First-principles data

r²SCAN run on Bi4O4Se3 (space group Amm2, #38) finished: refractive indices for light polarised (along a) = 3.730, refractive indices for light polarised (along b) = 3.256, refractive indices for light polarised (along c) = 2.953
r2SCAN and r2SCAN+rVV10 run on CdSrK2Sb2 (space group Pmc2_1, #26) finished: refractive indices for light polarised (along a) = 3.066, refractive indices for light polarised (along b) = 2.698, refractive indices for light polarised (along c) = 3.029
r²SCAN run on NbLi7O6 (space group R3, #146) finished: refractive indices for light polarised (across c) = 1.825, refractive indices for light polarised (along c) = 1.872
r²SCAN run on LaMg2VN4 (space group Pmn21) finished: refractive indices for light polarised (along a) = 2.526, refractive indices for light polarised (along b) = 2.341, refractive indices for light polarised (along c) = 2.428
r²SCAN run on Ga3LaCaS7 (space group P2_1, #4) finished: refractive indices for light polarised (along b) = 2.270, refractive indices for light polarised (at θ = 14° from z and φ = 0° from x) = 2.271, refractive indices for light polarised (at θ = 76° from z and φ = 180° from x) = 2.327
r2SCAN and r2SCAN+rVV10 run on ZnInAlTe3Se (space group P1) finished: refractive indices for light polarised (at θ = 57° from z and φ = −131° from x) = 2.722, refractive indices for light polarised (at θ = 33° from z and φ = 44° from x) = 2.786, refractive indices for light polarised (at θ = 88° from z and φ = 137° from x) = 2.849
r²SCAN run on molybdenum disulfide (space group P-6m2, #187) finished: refractive indices for light polarised (across c) = 3.652, refractive indices for light polarised (along c) = 2.018; vs lab value: MoS2 (2H, P63/mmc): refractive index 4.336 (at 852 nm, in the basal plane); MoS2 (molybdenite, P63/mmc): refractive index 4.7 (at 589.3 nm)
r2SCAN and r2SCAN+rVV10 run on PdP2S6 (space group C2, #5) finished: refractive indices for light polarised (at θ = 1° from z and φ = 0° from x) = 2.479, refractive indices for light polarised (at θ = 89° from z and φ = 180° from x) = 3.639, refractive indices for light polarised (along b) = 3.667
r²SCAN run on CuAu-ordered GaAs0.5P0.5 finished: refractive indices for light polarised (across c) = 3.210, refractive indices for light polarised (along c) = 3.214
r²SCAN run on silver cyanide (space group R3m, #160) finished: refractive indices for light polarised (across c) = 1.767, refractive indices for light polarised (along c) = 2.138; vs lab value: refractive index 1.685 (at 589 nm, in the basal plane), refractive index 1.94 (trigonal, at 589 nm, along c)
r²SCAN run on alpha-cristobalite silica finished: refractive indices for light polarised (across c) = 1.485, refractive indices for light polarised (along c) = 1.481; vs lab value: refractive index 1.487 (low-temperature cristobalite (tetragonal), at 589 nm, in the basal plane), refractive index 1.484 (powder, at 589 nm, along c, grain immersion in white light)
r²SCAN run on Zn3Se2S (space group Cc) finished: refractive indices for light polarised (at θ = 80° from z and φ = 180° from x) = 2.464, refractive indices for light polarised (along b) = 2.465, refractive indices for light polarised (at θ = 10° from z and φ = 0° from x) = 2.466
r²SCAN run on VTaMgO6 (space group P4_2nm, #102) finished: refractive indices for light polarised (across c) = 2.608, refractive indices for light polarised (along c) = 2.649
r²SCAN run on Hf4Ca4O11 (space group Pm, #6) finished: refractive indices for light polarised (at θ = 44° from z and φ = 0° from x) = 2.228, refractive indices for light polarised (along b) = 2.298, refractive indices for light polarised (at θ = 46° from z and φ = 180° from x) = 2.309
r²SCAN run on LaKGeSe4 (space group P2_1, #4) finished: refractive indices for light polarised (at θ = 3° from z and φ = 0° from x) = 2.097, refractive indices for light polarised (along b) = 2.407, refractive indices for light polarised (at θ = 87° from z and φ = 180° from x) = 2.417
r²SCAN run on Zn2NBr (space group Pna2_1, #33) finished: refractive indices for light polarised (along a) = 2.166, refractive indices for light polarised (along b) = 2.211, refractive indices for light polarised (along c) = 2.225
r²SCAN run on monoclinic Cu2SiS3 finished: refractive indices for light polarised (at θ = 88° from z and φ = 180° from x) = 2.770, refractive indices for light polarised (along b) = 2.821, refractive indices for light polarised (at θ = 2° from z and φ = 0° from x) = 2.910
r2SCAN and r2SCAN+rVV10 run on Ga2ZnTe3Se (space group P1, #1) finished: refractive indices for light polarised (at θ = 59° from z and φ = −49° from x) = 2.869, refractive indices for light polarised (at θ = 80° from z and φ = 47° from x) = 2.942, refractive indices for light polarised (at θ = 33° from z and φ = 152° from x) = 2.980
r²SCAN run on C10H10LiNO3 (space group C2) finished: refractive indices for light polarised (at θ = 48° from z and φ = 180° from x) = 1.564, refractive indices for light polarised (along b) = 1.741, refractive indices for light polarised (at θ = 42° from z and φ = 0° from x) = 1.799
r²SCAN run on ZnIn2Te2S2 (space group P1) finished: refractive indices for light polarised (at θ = 84° from z and φ = −9° from x) = 2.612, refractive indices for light polarised (at θ = 50° from z and φ = −105° from x) = 2.682, refractive indices for light polarised (at θ = 41° from z and φ = 88° from x) = 2.798
r2SCAN and r2SCAN+rVV10 run on Al2TeS2 (space group I4_1md, #109) finished: refractive indices for light polarised (across c) = 2.298, refractive indices for light polarised (along c) = 2.247